According to r2SCAN, AlIn2O4 (P-3m1) has a ρ of 6.27 g/cm³, a formation energy with respect to competing phases of 50 meV per atom, an energy of cohesion of 5.06 eV/atom and a N(EF) of 0.02 per eV per atom.

At the r2SCAN level, AlMgSc2 (P4/mmm) shows a first-neighbor distance r(Sc–Al) of 2.96 Å and a first-neighbor distance r(Sc–Mg) of 3.07 Å.

According to r2SCAN+rVV10 with HSE06 band edges, CuAu3 (110)/Si3Ge (112) [diamond structure (110)] (remark: this method failed a lab check: a barrier's change between two metals on one substrate) has an n-type SBH of 0.62 eV and a p-type SBH of 0.21 eV.

At the r2SCAN with HSE06 band edges level, a sulfur dopant on a phosphorus site in MgP2 (P4_32_12) (site multiplicity 8, Wyckoff letter b, coordinates 0.02, 0.02, 0.63) shows a number of unpaired spins in charge state +1 of 0.00, a number of unpaired spins in charge state 0 of 1 and a number of unpaired spins in charge state -1 of 0.00.

At the r2SCAN level, PdNiLaSi2(001) surface (I-4m2) (top layer Si, then NiPd) shows a WF of 4.76 eV.

According to r2SCAN, HgCd3S3Te (P3m1) has a softest optical mode frequency at q = 0 (negative if unstable) of 24.59 cm-1.

At the GW (G0W0 from r2SCAN) level, SrHfO3 (strontium hafnium oxide) (Pnma) shows a calculated band-gap energy of 6.54 eV. Measurements on SrHfO3 (Pnma) find a band gap of 6.1 eV (film, spectroscopic ellipsometry).

At the r2SCAN level, Pd8In2Sn (Immm) shows a real relative permittivity (n² − k²) at 633 nm of -6.9 and an imaginary permittivity ε″ at 633 nm of 19.

At the r2SCAN+rVV10 level, K4HCl2F (P2/m) shows a principal component of the electric field gradient at the hydrogen site of -0.032 ×10²¹ V/m², an asymmetry parameter of the electric field gradient at H of 0.28, a H quadrupolar coupling magnitude of 0.0022 MHz, a highest zero-field quadrupole resonance frequency of the H nuclei of 0.0018 MHz, a principal component of the electric field gradient at the fluorine site of -0.55 ×10²¹ V/m² and an asymmetry parameter of the electric field gradient at F of 0.52.

At the HSE06 level, Ag2AlSnSe4 (I-4) shows a maximum absolute site-projected moment within Sn spheres of 0.14 μ_B and a maximum absolute site-projected moment within Se spheres of 0.11 μ_B.

According to r2SCAN+rVV10, SmSI (R-3m) (at 300 kelvin) has a median heat-carrier speed in the least thermally conductive direction of 0.97 km/s and a median heat-carrier lifetime in the least thermally conductive direction of 69 ps.

At the r2SCAN+rVV10 level, LaAuSnS (R-3m) shows an occupied Sn 5s band center relative to the Fermi level of -7.06 eV, an occupation n_5p per Sn atom of 2.7, an occupied Sn 5p band center relative to the Fermi level of -2.83 eV, an occupation n_3p per S atom of 4.5 and an occupied S 3p band center relative to the Fermi level of -3.13 eV.